Simulation summary

compound; symmetry; case; theory; remark; result; measured
copper containing trace gold at 410 °C under an applied −1.5 GPa; -; -; VASP (PBE); positive pressure is hydrostatic tension; "relaxation volume of the impurity atom 7.40 Å3; hopping attempt frequency 2.25 THz; activation energy of diffusion of the solute 1.85 eV; log₁₀ solute diffusivity (cm²/s) -15.96"; -
magnesium silicide (Mg2Si); Fm-3m; -2.25% uniaxial strain along [110]; CHGNet 0.3.0 (machine-learned potential); -; mean atomic volume 21.4 Å³/atom; unstrained Mg2Si (Fm-3m): volume = 21.34 Å³/atom (diffraction)